{"formula": "MnPSe3", "sg": "R-3", "expt.": "ordered moment = 4.74 μB (for Mn, 4.2 K, neutron powder diffraction)", "xc": "rVV10", "spin contribution to the Mn magnetic moment [μB]": 4.17}
{"formula": "ZnMn2As2", "sg": "No. 164", "xc": "DFT-LDA", "remark": "it relaxed far from the starting structure", "spin contribution to the Mn magnetic moment [μB]": 0.40}